[r2SCAN] LaNi4Sb12 [Im-3]: calculated band gap with SOC = 0.00 eV
[r2SCAN] FrRb2Ag3Bi2 [R-3m]: volume per atom = 36.6 Å³/atom
[r2SCAN with HSE06 band edges] Sr6TiO8 [Fm-3m], cobalt at the titanium position (Co_Ti), in the growth regime where the defect forms most readily (remark: further charges may be stable): E_form at the VBM (q = 0) = 0.92 eV, E_form at the VBM (q = -1) = 2.88 eV, E_form at the VBM (q = -2) = 5.73 eV
[HSE06] BaZnMo2O8 [P-3m1]: calculated smallest valence-to-conduction band separation at the same k-point = 5.77 eV, calculated band gap with SOC = 5.73 eV
[r2SCAN with HSE06 band edges] Pb2(BO3)Br [P321], O on Br's site: charge-state transition level (+/0) referenced to the VBM = 0.94 eV, charge-state transition level (+/0) under the CBM = 3.34 eV, charge-state transition level (0/−) referenced to the VBM = 1.31 eV, charge-state transition level (0/−) under the CBM = 2.98 eV
[r2SCAN+U] iron iodine boracite [R3c]: net spin moment = 0.00 Bohr magnetons per atom
[r2SCAN] orthorhombic potassium magnesium chloride: ∂E_g/∂p = 186 meV/GPa, calculated slope of E_g versus the natural logarithm of volume = -6.54 eV, calculated volume deformation potential of the minimum direct band gap = -6.55 eV, bulk modulus B = 35.2 GPa
[r2SCAN] V2ZnC [R3m]: volume per atom = 11.8 Å³/atom
[r2SCAN] SnSi5C3Ge3 [P3m1]: a = 3.255 angstrom, lattice parameter c = 20.50 angstrom, ρ = 4.528 g cm⁻³, average nearest-neighbor distance = 2.117 angstrom
[r2SCAN] Ca5AgZn4 [P4/mmm]: nearest-neighbour bond length d(Ca–Zn) = 3.16 angstrom, nearest-neighbour bond length d(Ca–Ag) = 3.20 angstrom
[r2SCAN] BaLaAg4 [Pmmm]: volume-normalised absorption cross-section of a small spherical particle in water over 400–700 nm = 36 μm²/μm³, volume-normalised absorption cross-section of a small spherical particle in water over 700–1350 nm = 6.5 μm²/μm³
[r2SCAN] Y6PtSn2 [P-62m]: number of 4d electrons per yttrium atom in filled states = 2.0, Y 4d-band center vs. E_F (occupied states) = -1.59 eV, number of 5d electrons per platinum atom in filled states = 8.9, Pt 5d-band center vs. E_F (occupied states) = -3.56 eV, number of 5s electrons per tin atom in filled states = 1.4, Sn 5s-band center vs. E_F (occupied states) = -7.37 eV
[r2SCAN+rVV10 with HSE06 band edges] AgMg(110) deposited on Zr-terminated orthorhombic perovskite-structured CaZrO3(010): Schottky barrier to the conduction band = 1.63 eV
[HSE06 + SOC] KAg2PS4 [I-42m], n-type conduction: (S²σ/τ)_max at T = 300 K = 2.1 ×10¹⁰ W/(m K² s), (S²σ/τ)_max at T = 600 K = 6.0 ×10¹⁰ W/(m K² s), (S²σ/τ)_max at T = 900 K = 16 ×10¹⁰ W/(m K² s)
[PBEsol+SOC] iron(II) sulfide [P-6m2] (remark: not the ground state): D(E) averaged from about 0.2 eV below to about 0.2 eV above E_F = 0.922 states/eV per atom, highest spin moment of any atom = 2.164 μ_B, magnitude of the largest atomic orbital magnetic moment = 0.037 μ_B; vs measured: FeS (hexagonal): ordered moment = 4 μB (for Fe, neutron diffraction)
[r2SCAN] NaScS2 [R-3m]: unsigned quadrupole coupling constant (QCC) of Sc = 1.43 MHz, highest NQR transition frequency for Sc = 0.307 MHz, S-site V_zz = -0.155 ×10²¹ V/m², S quadrupolar asymmetry parameter η_Q = 0.00, unsigned quadrupole coupling constant (QCC) of S = 0.259 MHz, highest NQR transition frequency for S = 0.130 MHz
[r2SCAN] MgNbFe4 [F-43m]: net spin moment = 1.19 Bohr magnetons per atom
[r2SCAN+rVV10] MgxZn1−xTe (x = 0.886) [P63mc], chemically disordered alloy: heat of mixing = 6.1 meV atom⁻¹, enthalpic interaction parameter = 0.121 eV per shared site, ρ = 3.97 g cm⁻³, relative volume deviation from Vegard's law = 0.0 %
[r2SCAN+rVV10] Pu2Br4Cl [R-3m]: formation energy per atom = -1.98 eV atom⁻¹
[SevenNet-0 (machine-learned potential)] MnIn [P6/mmm], [11-20] axis strained uniaxially by -2%: E_strain = 2.190 meV atom⁻¹, tension-positive uniaxial stress = -1.759 GPa
[r2SCAN + SOC] Rb2LiLa(BO3)2 [P21/c]: valence-band spin splitting = 0.00 meV, valence-band spin-splitting coefficient α = 0.00 eV Å, CB spin splitting = 0.00 meV, k-linear conduction-band spin-splitting coefficient = 0.00 eV Å
[PBEsol] BaPt2CuGa4 [R-3m]: D(E) averaged from about 0.2 eV below to about 0.2 eV above E_F = 0.432 states/eV per atom
[r2SCAN] LaSb3O9 [Cmcm]: volume per atom = 13.2 Å³/atom; vs measured: LaSb3O9 (P21/m): volume = 13.25 Å³/atom (293 K, diffraction)
[HSE06] ThHf2Se6 [P-31m]: calculated smallest valence-to-conduction band separation at the same k-point = 2.37 eV, calculated band gap with SOC = 1.87 eV